| compound | symmetry | case | experiment | theory | remark | result |
|---|---|---|---|---|---|---|
| a-Ge42Se30S28 | - | - | - | r2SCAN+rVV10 | a learned potential made the glass; this method failed its lab check; its conductivities tend to be low | AF thermal conductivity at 300 K 0.201 W/(m K); 300 K thermal diffusivity 0.139 mm²/s |
| Ba3MnSb2O6 | P-3m1 | - | - | PBEsol+SOC | - | magnetic moment per atom 0.37 Bohr magnetons per atom |
| Ba2AgOsO6 | I4/m | - | - | DFT (r2SCAN) | - | silver electric field gradient (V_zz) -2.41 ×10²¹ V/m²; barium electric field gradient (V_zz) -8.82 ×10²¹ V/m²; asymmetry parameter of the electric field gradient at Ba 0.40; magnitude of e²qQ/h at the Ba site 50.3 MHz; highest nuclear quadrupole resonance frequency of barium 25.8 MHz |
| LaCoZnGa2 | I-4m2 | - | - | DFT (r2SCAN) | - | minimum optical phonon frequency ω_min at the Γ point (imaginary modes negative) 84.38 1/cm |
| Ba2Ga | I4/mmm | - | - | r2SCAN with the coupling to phonons | - | Sommerfeld coefficient γ (r2SCAN, SOC-corrected where applicable) 6.50 mJ/(mol K²) |
| (021) La4GeN2 surface | Cmcm | - | - | DFT (r2SCAN) | - | surface energy 0.78 J/m² |
| Sc2ZnC | P6_3/mmc | - | - | PET-OMat-S (machine-learned potential) | - | E_form -0.41 eV atom⁻¹ |
| (0001) Sr8LaHf3V6O27 surface | P-31m | - | - | DFT (r2SCAN) | - | surface energy 1.80 J/m² |
| Zn0.75Cd0.25Te/MgSe0.6875Te0.3125 heterostructure, pseudomorphic on GaSb(001) | - | - | - | HSE06 with spin–orbit coupling | - | CBM of MgSe0.6875Te0.3125 relative to Zn0.75Cd0.25Te 0.020 eV; VBM of Zn0.75Cd0.25Te relative to MgSe0.6875Te0.3125 1.103 eV; theoretical E_g(Zn0.75Cd0.25Te) 1.725 eV; theoretical E_g(MgSe0.6875Te0.3125) 2.848 eV |
| AgBi2O3F | P2_1/m | - | - | r2SCAN+rVV10 | - | E_form -1.33 eV atom⁻¹ |
| HfS3 | P2_1/m | at 300 K | - | r2SCAN+rVV10 | - | median phonon MFP for thermal transport 97 nm; κ-weighted median phonon speed 2.5 km/s; median lifetime of heat-carrying phonons 31 ps |
| PtSnSe4 | C2/m | free holes | - | HSE06 with spin–orbit coupling | - | absolute Seebeck coefficient S(T = 900 K) at doping level N = 1e+18 cm⁻³ 513 uV/K; absolute Seebeck coefficient S(T = 900 K) at doping level N = 1e+19 cm⁻³ 360 uV/K; absolute Seebeck coefficient S(T = 900 K) at doping level N = 1e+20 cm⁻³ 183 uV/K; absolute Seebeck coefficient S(T = 900 K) at doping level N = 1e+21 cm⁻³ 75 uV/K |
| Tl4Y3NpS8 | R-3m | - | - | r2SCAN+rVV10 | - | distance to the convex hull 4 meV atom⁻¹; E_coh 4.92 eV atom⁻¹; theoretical density 6.27 g/cc; heat of formation with spin-orbit effects included -1.622 eV atom⁻¹ |
| LaBiCu2O2Se2 | P4mm | Pb atom occupying a Bi lattice site | - | r2SCAN with HSE06 band edges | - | (0/-1) charge transition level above the VBM 0.01 eV; (0/-1) charge transition level below the CBM 1.00 eV |
| Ta3Ag | Cmmm | - | - | DFT (r2SCAN) | - | avg. Bader vol. (Ta) 17.5 Å3; avg. Bader vol. (Ag) 18.6 Å3 |
| FrMnAtO6 | P312 | - | - | r2SCAN+U | - | distance to the convex hull 102 meV atom⁻¹; theoretical density 5.90 g/cc; heat of formation with spin-orbit effects included -1.000 eV atom⁻¹ |
| SbPO4 | Pnma | - | - | r2SCAN+rVV10 | - | occupation n_5s per Sb atom 1.7; antimony 5s band centre (filled states only, valence band top at zero) -5.89 eV; occupation n_5p per Sb atom 1.4; antimony 5p band centre (filled states only, valence band top at zero) -4.39 eV; occupation n_3p per P atom 1.1; phosphorus 3p band centre (filled states only, valence band top at zero) -5.83 eV |
| ScHfS3 | P-6c2 | - | - | hybrid DFT (HSE06) | - | theoretical electronic band gap 0.00 eV |
| PtAg2Zn3 | Cmmm | - | - | DFT (r2SCAN) | - | ρ × λ (worst axis) 10.5 ×10⁻¹⁶ Ω m² |
| C24H24MnN6O4 | P-1 | - | - | r2SCAN+rVV10 | - | ratio of bulk modulus to shear modulus 2.67; compressional wave velocity 4.30 km/s; shear wave velocity 2.15 km/s; average sound velocity 2.41 km/s; θ_D 347 K; minimum lattice thermal conductivity 1.1 W/(m K) |
| Mg2MoInO6 | R3 | - | - | DFT (r2SCAN) | - | magnetic moment per atom 0.10 Bohr magnetons per atom |
| D03 Fe3Si | - | - | ordered moment 1.2 μB (for Fe) | optB88-vdW | - | spin magnetic moment of Fe 2.51 μ_B |
| Nb2NiAu | P4/mmm | - | - | DFT (r2SCAN) | - | imaginary part of the interband dielectric function at 3 eV 18; imaginary part of the interband dielectric function at 5 eV 9.8 |
| Rb2GaO2F | Pna21 | - | - | hybrid DFT (HSE06) | - | theoretical electronic band gap 4.11 eV |
| antiperovskite Mn4N | Pm-3m | +0.5% uniaxial strain along [001] | unstrained Mn4N (Pm-3m): density 6.789 g/cm³ (X-ray density) | DFT (r2SCAN) | - | theoretical density 6.130 g/cc; avg. NN distance r_NN 2.156 Å; shortest Mn–neighbor distance in the first coordination shell 1.988 Å; maximum distance from Mn to its first-shell neighbors 2.822 Å; mean lateral strain ε_lat -0.176 % |
| A-La2O3 | - | vacancy–Hf complex (V_La–Hf_La) | - | hybrid DFT (HSE06) | - | association energy for Fermi energy at mid-gap (positive = bound) 0.63 eV |
| C7H4N3OTl | P-1 | - | - | r2SCAN with spin–orbit coupling | The holes are so heavy that they may hop rather than move in bands, which the calculation assumes | intrinsic Seebeck coefficient at 900 K -572 uV/K |
| Au3Ge4 | C2/m | - | - | DFT (r2SCAN) | - | Au-5d N(E_F) per eV per Au atom 0.11; Ge-4s N(E_F) per eV per Ge atom 0.062; Ge-4p N(E_F) per eV per Ge atom 0.37 |
| Ni2FeSnO6 | R3 | 119Sn Mössbauer parameters | - | DFT (r2SCAN) | - | tin isomer shift referenced to SnO2 or CaSnO3 0.30 mm/s; Mössbauer quadrupole splitting of tin -0.39 mm/s; tin electric field gradient (V_zz) 4.75 ×10²¹ V/m²; asymmetry parameter of the electric field gradient at Sn 0.00 |
| Cu2O(SO4) | C2/m | - | - | vdW-DF-cx | - | theoretical electronic band gap 0.18 eV |
| (11-20) V2GaC surface | P6_3/mmc | 7.3 Å film | - | hybrid DFT (HSE06) | - | theoretical electronic band gap 0.00 eV |
| La3Pt4In7 | C2/m | - | - | DFT (r2SCAN) | - | La-5d N(E_F) per eV per La atom 0.69; La-4f N(E_F) per eV per La atom 0.090; Pt-5d N(E_F) per eV per Pt atom 0.20; In-5s N(E_F) per eV per In atom 0.055; In-5p N(E_F) per eV per In atom 0.39 |